| compound | space group | system | functional | result | lab value |
|---|---|---|---|---|---|
| MgHg3S4 | P-43m | - | r2SCAN | lowest optical phonon at the zone centre (negative if imaginary) 18.77 cm⁻¹; mean linear thermal expansion coefficient at 300 K 3.136 10⁻⁶/K; mean Grüneisen parameter at 300 K 0.364; heat capacity at constant pressure at 300 K 185.12 J/(mol K); entropy at 298.15 K 318.08 J/(mol K) | - |
| Mn2CrAl | Fm-3m | - | r2SCAN | energy above hull 0.0 meV/atom; cohesive energy 3.56 eV/atom; states at Fermi level 0.70 per eV per atom; unenhanced Sommerfeld coefficient 6.64 mJ/(mol K²); density 5.42 g/cm³ | - |
| Mo2VSe6 | Cm | 2D slab, 1 layer | PBEsol+DMFT | electronic heat capacity coefficient γ 41.706 mJ/(mol K²) | - |
| La3As2Se | Immm | - | r2SCAN+rVV10 | energy above hull 0.0 meV/atom; cohesive energy 5.62 eV/atom; states at Fermi level 0.31 per eV per atom; unenhanced Sommerfeld coefficient 4.32 mJ/(mol K²); density 6.17 g/cm³ | - |
| Nb2VSb | Ama2 | - | r2SCAN | energy above hull 46 meV/atom; cohesive energy 5.31 eV/atom; states at Fermi level 0.39 per eV per atom; unenhanced Sommerfeld coefficient 3.72 mJ/(mol K²); density 8.60 g/cm³; formation energy with spin-orbit coupling -0.288 eV/atom | - |
| cinnabar (HgS) | P3_221 | - | PET-OMAD-S (machine-learned potential) | lowest optical phonon at the zone centre (negative if imaginary) 32.36 cm⁻¹; mean linear thermal expansion coefficient at 300 K 29.60 10⁻⁶/K; thermal expansion coefficient across the c axis at 300 K 45.63 10⁻⁶/K; thermal expansion coefficient along the c axis at 300 K -2.461 10⁻⁶/K; mean Grüneisen parameter at 300 K 1.227; heat capacity at constant pressure at 300 K 48.32 J/(mol K) | linear thermal expansion coefficient = 18.8 10⁻⁶/K (along c, 293 to 473 K), linear thermal expansion coefficient = 18 10⁻⁶/K (cinnabar, single crystal, in the basal plane), heat capacity = 48.4 J/(mol K) (298.15 K, evaluated compilation) |
| Ru3Ga | P6_3/mmc | - | PBEsol+DMFT | electronic heat capacity coefficient γ 25.036 mJ/(mol K²) | - |
| V6Fe7 | R-3m | (10-11) surface, 3.9 Å film | PBEsol+DMFT | electronic heat capacity coefficient γ 299.5 mJ/(mol K²) | - |
| Pd3AuZn6 | P2_1/m | - | r2SCAN | energy above hull 27 meV/atom; cohesive energy 2.86 eV/atom; states at Fermi level 0.30 per eV per atom; unenhanced Sommerfeld coefficient 7.1 mJ/(mol K²); density 10.52 g/cm³; formation energy with spin-orbit coupling -0.410 eV/atom | - |
| Ba3NSe | C2/c | - | r2SCAN+rVV10 | energy above hull 110 meV/atom; cohesive energy 4.07 eV/atom; states at Fermi level 0.04 per eV per atom; unenhanced Sommerfeld coefficient 0.50 mJ/(mol K²); density 4.68 g/cm³ | - |
| LaMgNi2P2 | P-3m1 | - | r2SCAN | energy above hull 35 meV/atom; cohesive energy 4.58 eV/atom; states at Fermi level 0.48 per eV per atom; unenhanced Sommerfeld coefficient 6.84 mJ/(mol K²); density 5.93 g/cm³ | - |
| TiPdZn6 | Amm2 | - | r2SCAN | energy above hull 80 meV/atom; cohesive energy 2.43 eV/atom; states at Fermi level 0.33 per eV per atom; unenhanced Sommerfeld coefficient 6.32 mJ/(mol K²); density 7.92 g/cm³ | - |
| SrV2O(PO4)2 | Pnma | - | r2SCAN+U | vibrational entropy (50 K) 17 J/(mol K); vibrational entropy (100 K) 60 J/(mol K); vibrational entropy (200 K) 155 J/(mol K); vibrational entropy (298 K) 239 J/(mol K); vibrational entropy (600 K) 430 J/(mol K); vibrational entropy (1000 K) 594 J/(mol K) | - |
| ZnO | P6_3mc | - | r2SCAN, quasi-harmonic to first order, at constant pressure, with the electrons' part, if any | heat capacity at constant pressure at 300 K by r2SCAN 40.2 J/(mol K) | ZnO (wurtzite, P63mc): heat capacity = 40.2 J/(mol K) (298 K) |
| Ba3Ir4Ge16 | I4/mmm | - | r2SCAN | energy above hull 15 meV/atom; cohesive energy 4.59 eV/atom; states at Fermi level 0.48 per eV per atom; unenhanced Sommerfeld coefficient 26.0 mJ/(mol K²); density 8.09 g/cm³; formation energy with spin-orbit coupling -0.382 eV/atom | - |
| (101) WRu3Si2 surface | P4/mmm | 11.0 Å film | PBEsol+DMFT | electronic heat capacity coefficient γ 7.704 mJ/(mol K²) | - |